Computed values

Task: estimate the DFT (LDA) result for Zn4Se2STe [Pm].
Answer: volume 21.4 Å³/atom

Q: What does r2SCAN+SOC give for La2AgAuIn2Ga4 [C2]?
A: The volume is 22.1 Å³/atom.

Task: estimate the DFT-r2SCAN result for TiGaAl [I41/amd].
Answer: volume 15.4 Å³/atom

Task: estimate the DFT-r2SCAN result for BaMgBe2F8 [C2/m].
Answer: volume 13.6 Å³/atom

Q: What does EAM (force field) give for FeCo2Ni2Pt [Cm] (2/2 SL)?
A: The volume is 11.4 Å³/atom.

Q: What does DFT-r2SCAN give for ScAsO4 [P2/c]?
A: The volume is 10.3 Å³/atom.

Q: What does DFT-r2SCAN give for NbNiB2 [Pnma]?
A: The volume is 9.6 Å³/atom.

Q: What does DFT-r2SCAN give for Cu2PtRuO5 [P-1]?
A: The volume is 11.2 Å³/atom.

Task: estimate the DFT-r2SCAN result for LaIrPd2Al4 [R-3m].
Answer: volume 18.1 Å³/atom

Task: estimate the DFT-r2SCAN result for Na2BaOS [Cmcm].
Answer: volume 20.7 Å³/atom

Q: What does PET-MAD-S 1.6 (machine-learned potential) give for Ba8SbP3 [Amm2]?
A: The volume is 37.2 Å³/atom.

Q: What does DFT-PBEsol give for AuZn [I41/amd]?
A: The volume is 15.3 Å³/atom.
In experiments on AuZn (Pm-3m), the volume is 15.48 Å³/atom (diffraction).

Q: What does DFT-r2SCAN give for KPt4 [R-3m]?
A: The volume is 18.8 Å³/atom.

Task: estimate the r2SCAN+rVV10 result for C16H10O4 [P21/c].
Answer: volume 9.6 Å³/atom

Q: What does r2SCAN+rVV10 give for PmGdO2I2 [P4mm]?
A: The volume is 24.5 Å³/atom.

Task: estimate the DFT-r2SCAN result for Na3Sc3Ga2N6 [P-6] (+0.8% (0001) biaxial strain).
Answer: volume 13.5 Å³/atom